With optB88-vdW, we obtain for Ge2Pb2STe3 [R3m] (remark: doubtful: it includes the strain energy of another functional's geometry) an energy of formation of -0.30 eV per atom.
Calculations on CrIr3Mn3V [P-6m2] with optB88-vdW (remark: doubtful: it includes the strain energy of another functional's geometry) yield an energy of formation of -0.19 eV per atom.
With PET-OMat-S (machine-learned potential), we obtain for AlV5 [C2/m] an energy of formation of -0.09 eV per atom.
With r²SCAN+U+rVV10, we obtain for Cl6CsFe2Li [P1] an energy of formation of -1.55 eV per atom.
With r2SCAN, we obtain for Ac2MgO4 [I4/mmm] an energy of formation of -3.41 eV per atom.
With r2SCAN, we obtain for Hf2RuTi2 [R-3m] an energy of formation of -0.40 eV per atom.
With BEEF-vdW, we obtain for BaSrTi2O6 (BST50) [Fm-3m] an energy of formation of -3.15 eV per atom.
With LDA, we obtain for AlHf2NbO8 [I-4m2] (remark: doubtful: it includes the strain energy of another functional's geometry) an energy of formation of -3.43 eV per atom.
With r²SCAN+rVV10, we obtain for Br6KLaRb2 [P21/c] an energy of formation of -2.11 eV per atom.
Calculations on Ge4Ni2Pt5 [P3m1] with PBEsol yield an energy of formation of -0.31 eV per atom.
Calculations on Cd2CuMo7 [C2/m] with r2SCAN yield an energy of formation of 0.08 eV per atom.
Calculations on LiNi4O12Tl4 [P1] with r²SCAN+U yield an energy of formation of -0.94 eV per atom.
Calculations on Co5Cu [P-6m2] with PBEsol yield an energy of formation of 0.04 eV per atom.
Calculations on Br6CsI3Rb2 [C2/m] with PET-OMat-S (machine-learned potential) yield an energy of formation of -1.11 eV per atom.
Calculations on C11H16O8 [P21] with r²SCAN+rVV10 yield an energy of formation of -0.49 eV per atom.
Calculations on FGdO4Se [Pnma] with r2SCAN yield an energy of formation of -2.22 eV per atom.
With r2SCAN, we obtain for Cr3Mo13 [Amm2] an energy of formation of 0.09 eV per atom.
Calculations on Cu3ZnFe8O16 [P1] with r²SCAN+U yield an energy of formation of -1.47 eV per atom.
With PET-MAD-S 1.6 (machine-learned potential), we obtain for Al2Mo [P2/m] an energy of formation of -0.12 eV per atom.
With PBEsol, we obtain for Sc2O2S (scandium oxysulfide) [Immm] an energy of formation of -3.11 eV per atom. In the lab, Sc2O2S (hexagonal, P63/mmc) shows a formation enthalpy of -1828 kJ/mol (298 K).
Calculations on 1T-hafnium disulphide with optB86b-vdW yield an energy of formation of -1.64 eV per atom.
Calculations on Mn3RuTa4 [Pmmm] with r2SCAN yield an energy of formation of -0.20 eV per atom.
Calculations on F6PbRb2Sr [Fm-3m] with r2SCAN yield an energy of formation of -3.12 eV per atom.
With r²SCAN+rVV10, we obtain for AgGa2As [P1] an energy of formation of -0.19 eV per atom.
Calculations on ClHSTi [R3m] with RPA@r²SCAN yield an energy of formation of -1.18 eV per atom.
With r²SCAN+U+rVV10, we obtain for ordered TiBr1.5Cl1.5 [Pm] an energy of formation of -1.64 eV per atom.
With r²SCAN+rVV10, we obtain for Zn3PI3 [Pm] an energy of formation of -0.54 eV per atom.
With r²SCAN+U, we obtain for Ce3O6Rb2 [C2/m] an energy of formation of -3.14 eV per atom.
With r²SCAN+U, we obtain for Cu5H2Mn2O18P4 [P-1] an energy of formation of -1.84 eV per atom.
With r²SCAN+rVV10, we obtain for K2NaLiNb4O8 [P-3m1] an energy of formation of -2.50 eV per atom.
Calculations on GaTi2 [P63/mmc] with rVV10 yield an energy of formation of -0.36 eV per atom. Measurements on it find a formation enthalpy of -117 kJ/mol (powder, 298 K, direct synthesis calorimetry).
Calculations on Ga2O5Ra2 [Pbca] with r2SCAN yield an energy of formation of -2.44 eV per atom.